Calculated properties

β-brass (CuZn), -1.5% (111) biaxial strain
functional: WC
V/N: 12.1 Å³/atom
measured: unstrained CuZn (Pm-3m): volume = 12.77 Å³/atom (diffraction)